DFT results

compound	symmetry	system	expt.	theory	result
IrPt5 intermetallic	C2/m	-	-	r2SCAN	lowest Γ-point phonon frequency excluding acoustic modes (imaginary reported as negative) 70.52 cm⁻¹
SnSr2O2SeS	Cm	under biaxial strain of -0.5% in the (100) plane	-	r2SCAN	lowest Γ-point phonon frequency excluding acoustic modes (imaginary reported as negative) 84.58 cm⁻¹; mean high-frequency relative permittivity 4.964; long-wavelength refractive index n∞ averaged over polarisation directions 2.228
ordered Ba0.5Sr0.5Te	R-3m	-	-	PBEsol	lowest Γ-point phonon frequency excluding acoustic modes (imaginary reported as negative) 80.81 cm⁻¹; mean κ_lat (T = 300 K) 6.078 W m⁻¹ K⁻¹; κL perpendicular to c at 300 K 6.007 W m⁻¹ K⁻¹; c-axis κ_lat at 300 K 6.218 W m⁻¹ K⁻¹; average κL at 300 K (isotopically pure) 6.241 W m⁻¹ K⁻¹
Ti5O2 (titanium oxide)	C2/c	-	-	MACE-MPA-0 (machine-learned potential)	lowest Γ-point phonon frequency excluding acoustic modes (imaginary reported as negative) 85.87 cm⁻¹
NaLiTa2S4	P-3m1	-	-	LDA	lowest Γ-point phonon frequency excluding acoustic modes (imaginary reported as negative) 46.88 cm⁻¹
BaMgAg2Al	I-4m2	-	-	PET-MAD-S 1.6 (machine-learned potential)	lowest Γ-point phonon frequency excluding acoustic modes (imaginary reported as negative) 79.63 cm⁻¹
ScZrRuAu	P4mm	-	-	MACE-MPA-0 (machine-learned potential)	lowest Γ-point phonon frequency excluding acoustic modes (imaginary reported as negative) 72.21 cm⁻¹
BiO2	C2/c	-2.4% uniaxial strain along [100]	-	PBEsol	lowest Γ-point phonon frequency excluding acoustic modes (imaginary reported as negative) 54.85 cm⁻¹
LiAg4Cl5 (lithium silver chloride)	I4/m	-	-	r2SCAN	lowest Γ-point phonon frequency excluding acoustic modes (imaginary reported as negative) 14.86 cm⁻¹
AgBi3S6	P-1	-	-	r2SCAN	lowest Γ-point phonon frequency excluding acoustic modes (imaginary reported as negative) 31.05 cm⁻¹
HfV3C4	Pm-3m	-	-	HSE06	lowest Γ-point phonon frequency excluding acoustic modes (imaginary reported as negative) 184.2 cm⁻¹
Ge6STe5	P-3m1	-	-	MACE-MPA-0 (machine-learned potential)	lowest Γ-point phonon frequency excluding acoustic modes (imaginary reported as negative) -92.71 cm⁻¹
InAl2Se3 (indium aluminum selenide)	C2/m	-	-	r²SCAN+D3(BJ)	lowest Γ-point phonon frequency excluding acoustic modes (imaginary reported as negative) 48.27 cm⁻¹
CsRbS (cesium rubidium sulfide)	P4_2/mmc	-	-	PET-OMAD-S (machine-learned potential)	lowest Γ-point phonon frequency excluding acoustic modes (imaginary reported as negative) 32.79 cm⁻¹
ordered RbCl0.5Br0.5	P4/mmm	with the lattice vectors of Cs2ClBr	-	PBEsol	lowest Γ-point phonon frequency excluding acoustic modes (imaginary reported as negative) 33.94 cm⁻¹; mean high-frequency relative permittivity 2.307; long-wavelength refractive index n∞ averaged over polarisation directions 1.519; optical birefringence (extraordinary minus ordinary) -0.002
HgLi2SiSe2Te2	Fmm2	-	-	PBEsol	lowest Γ-point phonon frequency excluding acoustic modes (imaginary reported as negative) 24.97 cm⁻¹
ScCa2IO6	R3	-	-	r2SCAN	lowest Γ-point phonon frequency excluding acoustic modes (imaginary reported as negative) 94.31 cm⁻¹
Hg3STe2	Imm2	-	-	PBEsol+D3(BJ)	lowest Γ-point phonon frequency excluding acoustic modes (imaginary reported as negative) 15.82 cm⁻¹
Cr2Mn3Al	P4/mmm	-1.5% biaxial strain in the (001) plane	-	r2SCAN	lowest Γ-point phonon frequency excluding acoustic modes (imaginary reported as negative) 140.5 cm⁻¹
ordered Mg0.75Hg0.25O	Pmm2	-	-	PET-OMat-S (machine-learned potential)	lowest Γ-point phonon frequency excluding acoustic modes (imaginary reported as negative) 44.56 cm⁻¹
CO2	R-3m	at 6 GPa	-	HSE06+D3	lowest Γ-point phonon frequency excluding acoustic modes (imaginary reported as negative) 228.5 cm⁻¹
SrLaAu2Ga2 intermetallic	P-3m1	-	-	r2SCAN	lowest Γ-point phonon frequency excluding acoustic modes (imaginary reported as negative) 56.01 cm⁻¹
ZrAuCu4	F-43m	-	-	PET-MAD-S 1.6 (machine-learned potential)	lowest Γ-point phonon frequency excluding acoustic modes (imaginary reported as negative) 100.8 cm⁻¹
Nb2V3Ni	R-3m	-	-	r2SCAN	lowest Γ-point phonon frequency excluding acoustic modes (imaginary reported as negative) 138.3 cm⁻¹
Se5S3	P1	under an applied pressure of 6 GPa	-	rVV10	lowest Γ-point phonon frequency excluding acoustic modes (imaginary reported as negative) 33.60 cm⁻¹
ordered Cd0.2Zn0.8S0.8Se0.2	R3m	-	-	Stillinger-Weber (force field)	lowest Γ-point phonon frequency excluding acoustic modes (imaginary reported as negative) 46.14 cm⁻¹
AlPO4	P2/c	-	AlPO4 (P3221): electronic permittivity = 2.32 (in the basal plane, optical value quoted from Weber's handbook); AlPO4 (berlinite, P3121): refractive index = 1.524 (at 589 nm)	PBEsol	lowest Γ-point phonon frequency excluding acoustic modes (imaginary reported as negative) 287.7 cm⁻¹; mean high-frequency relative permittivity 3.554; long-wavelength refractive index n∞ averaged over polarisation directions 1.885
B5N4As	Imm2	-	-	PET-MAD-S 1.6 (machine-learned potential)	lowest Γ-point phonon frequency excluding acoustic modes (imaginary reported as negative) 241.5 cm⁻¹
Pb6S3Se2Te	P3m1	-	-	PBEsol	lowest Γ-point phonon frequency excluding acoustic modes (imaginary reported as negative) 18.82 cm⁻¹
SrThBr6 (strontium thorium bromide)	R-3	-	-	PET-MAD-S 1.6 (machine-learned potential)	lowest Γ-point phonon frequency excluding acoustic modes (imaginary reported as negative) 39.09 cm⁻¹
ordered YAgSe1.5S0.5	Cm	under an applied pressure of 6 GPa	-	r2SCAN	lowest Γ-point phonon frequency excluding acoustic modes (imaginary reported as negative) 33.97 cm⁻¹; mean high-frequency relative permittivity 7.696; long-wavelength refractive index n∞ averaged over polarisation directions 2.774
AuAgIn2O4 (gold silver indium oxide)	P-6m2	under an applied pressure of 4 GPa	-	HSE06	lowest Γ-point phonon frequency excluding acoustic modes (imaginary reported as negative) 28.58 cm⁻¹